Simulation summary

crystal  symmetry  system  theory  remark  result  experiment
Ga4BSbAs4  Imm2  -  evGW0@r2SCAN  -  calculated bandgap energy 0.76 eV  -
tetragonal Li₂AuCu₃  P4/mmm  -  MACE-MPA-0 (machine-learned potential)  -  min. optical phonon freq. at Γ (imag. as negative) 87.58 cm^-1  -
SrLa7Cu3ZnO16  P1  -  r2SCAN  -  C24 -2.4 GPa; C25 -0.9 GPa; C26 -3.2 GPa; C34 -0.1 GPa; C35 -1.0 GPa; C36 -0.5 GPa  -
rhombohedral Bi₂Sb₂S₃  R3̄m  electron carriers  HSE06 + spin-orbit coupling  -  maximum PF/τ at 300 K 16 ×10¹⁰ W/(m K² s); maximum PF/τ at 600 K 40 ×10¹⁰ W/(m K² s); maximum PF/τ at 900 K 57 ×10¹⁰ W/(m K² s)  -
LuSb2O4Cl  P4/mmm  -  r2SCAN  -  average volume per atom 15.3 Å³/atom  -
CsCuZrSe3  Cmcm  -  r2SCAN + spin-orbit coupling  The undoped crystal's own electrons and holes change the coefficient by 10 μV/K or more up to 10¹⁹ per cm³ at 600 K and up to 10¹⁹ at 900 K, and the second set's often at heavier doping and lower temperature too. Those values hang on the gap, and on giving electrons and holes the same relaxation time. r2SCAN usually makes a gap too narrow. HSE06 gives these bands a gap of 0.95 eV  Seebeck coefficient S_a of the undoped material at 900 K -75 μV/K; Seebeck coefficient S_b of the undoped material at 300 K -23 μV/K  -
tetragonal NiPd₄Zn  P4/mmm  -  r2SCAN  -  plasma energy ħω_p 5.44 eV; Fermi velocity v_F (rms) 5.36 ×10⁵ m/s; figure of merit ρ_0λ 10.3 ×10⁻¹⁶ Ω m²; minimum plasma frequency 4.60 eV; highest plasma frequency ω_p in any direction 5.81 eV; resistivity–mean free path product along the best axis 8.87 ×10⁻¹⁶ Ω m²  -
ramanite-(Rb) (RbB₅O₆(OH)₄·2H₂O)  -  -  r2SCAN+rVV10 and r2SCAN  signs depend on the cell's orientation  piezoelectric constant e15 -0.01 C/m²; piezoelectric constant e24 -0.10 C/m²; piezoelectric constant e31 0.01 C/m²; piezoelectric constant e32 -0.04 C/m²; piezoelectric constant e33 0.10 C/m²  -
monoclinic MnGe  C2/m  -  r2SCAN  -  shear modulus G 47.7 GPa; E 117 GPa; Poisson's ratio σ 0.23; density 6.54 g/cm3; bulk modulus B 70.4 GPa; universal anisotropy index A^U 0.80  MnGe (cubic B20, P213): bulk modulus = 106 GPa (powder, neutron diffraction under pressure)
tetragonal Ag₂Au₉Sb  P4/mmm  -  r2SCAN  -  CIE 1976 lightness 85; CIELAB red-green coordinate a* 3; b* 9; C* (CIELAB color) 10  -
tetragonal Ti₅Hg₃  P4/mmm  -  r2SCAN  the magnetic order is undecided  total magnetic moment per atom 0.00 μB/atom  -
Cu4O3  I41/amd  -1.5% uniaxial strain along [100]  PBEsol  doubtful  average volume per atom 11.7 Å³/atom  unstrained Cu4O3 (I41/amd): volume = 12.09 Å³/atom (diffraction)
rhombohedral Na₃(CO₃)F  R3̄c  -  r2SCAN  -  EFG V_zz (O) -12.6 ×10²¹ V/m²; asymmetry parameter η of the O EFG tensor 0.96; O quadrupolar coupling constant C_Q (absolute value) 7.80 MHz; max. NQR freq. (O) 2.08 MHz; EFG V_zz (F) 1.01 ×10²¹ V/m²; asymmetry parameter η of the F EFG tensor 0.00  -
Na3Nd2ErS6  C2/m  -  r2SCAN  4f levels left out  calculated bandgap energy 2.59 eV  -
tetragonal LaIrPO  P4/nmm  -  r2SCAN  -  DOS at the Fermi level (SOC included) 0.28 per eV per atom; cohesive energy with SOC 6.29 eV per atom  -
NaLiMg3S4  P3m1  -  HSE06  -  calculated smallest direct gap 3.94 eV  -
SrCa3O4  Pm-3m  -  a model fitted to full electron-phonon transport (PBEsol, on bands fitted to HSE06's)  -  optimized power factor S²σ for electron doping (directional mean, model calibrated on full matrix elements) 7.2 μW/(cm K²)  -
monoclinic BaY₄Si₅O₁₇  P2₁/m  -  HSE06  -  calculated bandgap energy 6.64 eV  -
orthorhombic RbPSeS₂  Immm  -  r2SCAN+rVV10  -  conduction-band effective mass 0.86 m_0  -
tetragonal TiTaVO₆  P4₂nm  -  HSE06  -  max abs(m) in V atomic spheres 1.54 μB  -
Li2Ag2TiS4  I-42m  -  PBEsol  -  ε_∞ (isotropic average) 5.840; zero-frequency electronic refractive index (directional average) 2.417  -
tetragonal Yb₂ScInO  P4/mmm  -  PBEsol  -  C33 135.8 GPa; C44 68.35 GPa; Voigt-Reuss-Hill Poisson ratio ν_VRH 0.217; polycrystalline longitudinal elastic wave velocity v_l 4.199 km/s; S-wave velocity of the polycrystalline material 2.526 km/s; Debye temperature from elastic constants 308.5 K  -
orthorhombic MgZrTiO₅  Cmc2₁  -  PBEsol  -  ε_∞ (isotropic average) 4.503; zero-frequency electronic refractive index (directional average) 2.122  -
β-Si₃N₄  P6₃/m  vacancy on the silicon sublattice, in the growth that favours it most  r2SCAN with HSE06 band edges  -  defect formation energy at the valence band maximum (q = +3) 7.01 eV; defect formation energy at the valence band maximum (q = +2) 7.62 eV; defect formation energy at the valence band maximum (q = +1) 8.64 eV; defect formation energy at the valence band maximum (q = 0) 9.91 eV; defect formation energy at the valence band maximum (q = -3) 15.94 eV; defect formation energy at the valence band maximum (q = -4) 19.53 eV  -